We ran HSE06 hybrid DFT on wurtzite-stannite copper zinc germanium sulfide and found that its a-axis length is 7.447 Å, its b-axis lattice constant is 6.536 Å, its c-axis lattice parameter is 6.199 Å, its volumetric mass density is 4.330 g/cc and its average distance from each atom to its closest neighbor is 2.262 Å. Experimentally, Cu2ZnGeS4 (Pmn21) has a = 7.509, b = 6.479, c = 6.192 Å (powder, on the paper's own axes) and a density of 4.35 g/cm³ (orthorhombic).
When neutral V_{Ag} in AgZn₂InTe₄ [I-42m, no. 121] is calculated with r2SCAN+rVV10, the net magnetic moment of the vacancy supercell relative to the pristine supercell is 0.00 μ_B.
When W_{Ga} in zinc-blende gallium arsenide (in the growth that favours it most) is calculated with r2SCAN with HSE06 band edges, the E_f(q = +2, EF = E_VBM) is 2.44 eV, the E_f(q = +1, EF = E_VBM) is 1.99 eV, the E_f(q = 0, EF = E_VBM) is 2.87 eV, the E_f(q = -1, EF = E_VBM) is 4.09 eV and the E_f(q = -2, EF = E_VBM) is 6.04 eV.
We ran r2SCAN+rVV10 with HSE06 band edges on Cr_{Zn} in AgCuZnSiTe₄ [I-4, no. 82] (remark: further charges may be stable) and found that its unpaired-electron count n_unp at a net charge of 0 is 4 and its unpaired-electron count n_unp at a net charge of -1 is 5.
We ran r2SCAN meta-GGA on MgZrSb [P4/nmm, no. 129] and found that its V/N is 23.3 Å3/atom.
When Pm-3m LaPb3(100) on I41/a BaWO4(001) is calculated with r2SCAN+rVV10, the shortest nearest-neighbour distance across the interface is 2.56 Å and the interface dipole is 0.74 eV.
When V3InC2 [P63/mmc] is calculated with r2SCAN meta-GGA, the shear modulus μ is 132 GPa, the Young's modulus is 318 GPa, the transverse contraction ratio is 0.20, the volumetric mass density is 6.86 g/cc, the bulk modulus is 179 GPa and the A^U is 0.05.
We ran r2SCAN meta-GGA on TbFe₂Al₁₀ [Cmcm, no. 63] (remark: metallic, and in good metals electrons carry most of the heat) and found that its ratio of bulk modulus to shear modulus is 1.34, its speed of sound (longitudinal) is 6.75 km s⁻¹, its sound velocity vT (shear mode) is 4.12 km s⁻¹, its Debye sound velocity vD is 4.55 km s⁻¹, its Debye temperature is 545 K and its minimum lattice thermal conductivity κ_min is 1.3 W m-1 K-1.
We ran r2SCAN meta-GGA on Ga2AlBSb4 [P-42m] (remark: without LO-TO splitting) and found that its highest-frequency Γ mode without LO–TO splitting is 474 cm⁻¹.
When RbLaZnTe₃ [Cmcm, no. 63] is calculated with r2SCAN+rVV10, the rubidium 4p occupation number per atom is 6.0, the occupied Rb 4p band center relative to the valence band maximum is -10.86 eV, the lanthanum 5d occupation number per atom is 1.9, the lanthanum 4f occupation number per atom is 0.2, the occupied La 4f band center relative to the valence band maximum is -0.83 eV and the zinc 3d occupation number per atom is 10.
When Sc₆Pd₅Sb [Cmmm, no. 65] is calculated with r2SCAN meta-GGA, the scandium 3d occupation number per atom is 1.8, the normalized first moment of the occupied Sc 3d projected density of states about EF is -2.38 eV, the palladium 4d occupation number per atom is 9.3, the normalized first moment of the occupied Pd 4d projected density of states about EF is -3.56 eV, the antimony 5s occupation number per atom is 1.6 and the normalized first moment of the occupied Sb 5s projected density of states about EF is -10.37 eV.
When CaSnN₂ [R-3m, no. 166] (at 300 K) is calculated with r2SCAN meta-GGA, the size of cubic forces relative to harmonic forces in per cent for classical thermal motion is 14, the percent 4-phonon contribution to τ⁻¹ of heat-carrying phonons is 4 and the coherences' conductivity κC as a percentage of total lattice thermal conductivity is 1.
When Sc₃P₂Te [P6₃/mmc, no. 194] is calculated with r2SCAN meta-GGA, the Vzz(P) is 0.57 ×10²¹ V/m², the quadrupole asymmetry parameter for phosphorus is 0.00, the Vzz(Te) is 4.94 ×10²¹ V/m² and the quadrupole asymmetry parameter for tellurium is 0.00.
When La₃RhAl₃Ge₂ [P-62m, no. 189] is calculated with r2SCAN meta-GGA, the unsigned quadrupole coupling constant (QCC) of Ge is 64.2 MHz and the highest zero-field quadrupole resonance frequency of the Ge nuclei is 10.7 MHz.
We ran SevenNet-0 (machine-learned potential) on Ag2CdO4 [I41/a] and found that its arithmetic mean of the Voigt and Reuss shear moduli is 39.99 GPa, its Young's modulus E in the Hill approximation is 106.0 GPa, its elastic tensor component C11 is 162.1 GPa, its elastic tensor component C12 is 74.26 GPa, its elastic tensor component C13 is 69.43 GPa and its elastic tensor component C33 is 156.3 GPa.
We ran HSE06 with spin–orbit coupling on holes in Sr₃Ga₂N₄ [C2/c, no. 15] and found that its maximum S²σ/τ at 300 K is 6.5 ×10¹⁰ W/(m K² s), its maximum S²σ/τ at 600 K is 16 ×10¹⁰ W/(m K² s) and its maximum S²σ/τ at 900 K is 26 ×10¹⁰ W/(m K² s).
We ran HSEsol on crednerite (CuMnO₂) and found that its modulus of elasticity in shear (isotropic) is 47.3 GPa, its E (polycrystalline average) is 127 GPa, its isotropic transverse contraction ratio is 0.344, its elastic tensor component C11 is 138 GPa, its elastic tensor component C12 is 60.7 GPa and its elastic tensor component C13 is 90.3 GPa.
When neutral V_{Cu} in chalcopyrite copper gallium diselenide [I-42d, no. 122] is calculated with r2SCAN meta-GGA, the net magnetic moment of the vacancy supercell relative to the pristine supercell is 0.00 μ_B.
When C₅H₉N₃ [P2₁2₁2₁, no. 19] is calculated with r2SCAN+rVV10, the carbon 2p occupation number per atom is 2.8, the occupied C 2p band center relative to the valence band maximum is -6.06 eV, the hydrogen 1s occupation number per atom is 0.6, the occupied H 1s band center relative to the valence band maximum is -6.49 eV, the nitrogen 2p occupation number per atom is 3.6 and the occupied N 2p band center relative to the valence band maximum is -5.40 eV.
We ran r2SCAN meta-GGA on LaCoRuGe₂ [I-4m2, no. 119] (remark: metallic, and in good metals electrons carry most of the heat) and found that its ratio of bulk modulus to shear modulus is 1.70, its speed of sound (longitudinal) is 5.12 km s⁻¹, its sound velocity vT (shear mode) is 2.94 km s⁻¹, its Debye sound velocity vD is 3.26 km s⁻¹, its Debye temperature is 371 K and its minimum lattice thermal conductivity κ_min is 0.89 W m-1 K-1.
When Ti₂TaB₆ [P6/mmm, no. 191] (plane: (0 0 1), along: 1 0 0) is calculated with r2SCAN meta-GGA, the τ_ideal on (001) along [100] is 44.4 GPa and the critical shear strain γc at peak stress is 30 %.
When Mo₂Mn₂₁C₆ [Fm-3m, no. 225] is calculated with r2SCAN meta-GGA, the Mo 4d contribution to N(EF) in states per eV per Mo atom is 0.37, the Mn 3d contribution to N(EF) in states per eV per Mn atom is 0.48 and the C 2p contribution to N(EF) in states per eV per C atom is 0.080.
When HfPd6Sb [P4/mmm] is calculated with r2SCAN meta-GGA, the interband imaginary permittivity ε″ at 3 eV is 18 and the interband imaginary permittivity ε″ at 5 eV is 8.8.
We ran HSE06 hybrid DFT on MgGeSb₂ [I-42d, no. 122] (at 1.5 GPa) and found that its min. optical phonon freq. at Γ (imag. as negative) is 44.84 cm⁻¹.
When CsTlZnI₄ [P2₁/m, no. 11] is calculated with r2SCAN+rVV10, the Vzz(Cs) is 3.16 ×10²¹ V/m², the quadrupole asymmetry parameter for cesium is 0.50, the unsigned quadrupole coupling constant (QCC) of Cs is 0.262 MHz, the highest zero-field quadrupole resonance frequency of the Cs nuclei is 0.055 MHz, the Vzz(Tl) is 7.19 ×10²¹ V/m² and the quadrupole asymmetry parameter for thallium is 0.60.
We ran HSE06+D3 on Td-tungsten ditelluride and found that its V/N is 23.7 Å3/atom.
We ran r2SCAN meta-GGA on NaCuUS₄ [P2₁/m, no. 11] and found that its N(EF) with SOC is 0.22 per eV per atom.
When NiIr₄ [I4/m, no. 87] is calculated with r2SCAN meta-GGA, the ħω_p is 5.53 eV, the root-mean-square Fermi velocity is 3.94 ×10⁵ m/s, the ρ0 × λ is 6.91 ×10⁻¹⁶ Ω m², the minimum plasma frequency is 5.49 eV, the maximum plasma frequency is 5.61 eV and the resistivity × MFP along the best axis is 6.80 ×10⁻¹⁶ Ω m².
When a (110)-oriented surface of Ti₈ZnSb₂ [C2/m, no. 12] (7.8 Å film) is calculated with HSE06 hybrid DFT (remark: doubtful: it includes the strain energy of another functional's geometry), the surface energy is 1.81 J/m2.
When BaCN2 [R-3m] is calculated with r2SCAN meta-GGA, the nearest-neighbour C–N distance is 1.23 Å and the nearest-neighbour Ba–N distance is 2.81 Å.
When BiSb3SeTe5 [Pm] (on the lattice of InSb3SeTe5) is calculated with r2SCAN+D3(BJ) (remark: without LO-TO splitting), the highest-frequency Γ mode without LO–TO splitting is 176 cm⁻¹.
When Ba₂GeTe₄ [Ama2, no. 40] is calculated with r2SCAN+rVV10 and r2SCAN, the 11 component of the elastic stiffness tensor in Voigt notation is 38.5 GPa, the 12 component of the elastic stiffness tensor in Voigt notation is 11.0 GPa, the 13 component of the elastic stiffness tensor in Voigt notation is 22.5 GPa, the 22 component of the elastic stiffness tensor in Voigt notation is 32.1 GPa, the 23 component of the elastic stiffness tensor in Voigt notation is 15.2 GPa and the 33 component of the elastic stiffness tensor in Voigt notation is 48.2 GPa.